MACE-MPA-0 (machine-learned potential) predicts that AlCOSc (space group R-3m) has a volume of 12 Å³ per atom. As measured, it has a volume of 11.55 Å³/atom (293 K, diffraction). PBEsol gives Li2O (space group Fm-3m) (+3% uniaxial strain along [001]) a volume of 8 Å³ per atom. In experiments on unstrained Li2O (Fm-3m), the volume is 8.23 Å³/atom (diffraction). LAK gives AlBTi3 (space group Pm-3m) a volume of 16 Å³ per atom. r2SCAN predicts that strontium thioaluminate (space group Cccm) has a volume of 28 Å³ per atom. WC predicts that AgCdKSSe (space group P-1) (remark: doubtful: it relaxed to a cell whose proportions differ from the given one's by over 8%) has a volume of 26 Å³ per atom. r2SCAN gives ordered Na1.5Li0.5CrS3 (space group C2/m) a volume of 18 Å³ per atom. r2SCAN predicts that Ti2Ir3In2 (space group R-3m) has a volume of 17 Å³ per atom. LDA gives ordered Si0.5Sn0.5 (space group Cm) (biaxial ε∥ = -1%, (001) plane) a volume of 28 Å³ per atom.